{"formula": "V2GeSi3", "sg": "Amm2", "xc": "DFT (r2SCAN)", "λe-ph": 0.260, "electronic MFP λe (T = 300 K) [nm]": 10.25}
{"formula": "CaLaPdZn", "sg": "F-43m, no. 216", "case": "at the lattice parameters of CaLaPdAu", "xc": "DFT (PBEsol)", "λe-ph": 0.542, "electronic MFP λe (T = 300 K) [nm]": 4.378}
{"formula": "TaW2ReP4", "sg": "C2, no. 5", "xc": "DFT (r2SCAN)", "λe-ph": 0.386, "electronic MFP λe (T = 300 K) [nm]": 6.703}
{"formula": "PtTiGeSi", "sg": "Pmn2_1, no. 31", "xc": "DFT (r2SCAN)", "λe-ph": 0.305, "electronic MFP λe (T = 300 K) [nm]": 5.067}
{"formula": "Zr3CdC", "sg": "Pm-3m, no. 221", "xc": "DFT (r2SCAN)", "λe-ph": 0.359, "electronic MFP λe (T = 300 K) [nm]": 5.024}
{"formula": "In", "sg": "I4/mmm, no. 139", "case": "under uniaxial strain of +1.6% in the [110] direction, other dimensions fixed", "xc": "DFT (r2SCAN)", "λe-ph": 1.314, "electronic MFP λe (T = 300 K) [nm]": 6.594, "expt.": "unstrained In (I4/mmm): electron–phonon coupling constant 0.805 (inversion of superconducting tunnelling spectra)"}
{"formula": "NbMo2", "sg": "Fd-3m, no. 227", "xc": "DFT (r2SCAN)", "remark": "doubtful: two programs disagree under PBEsol", "λe-ph": 1.950}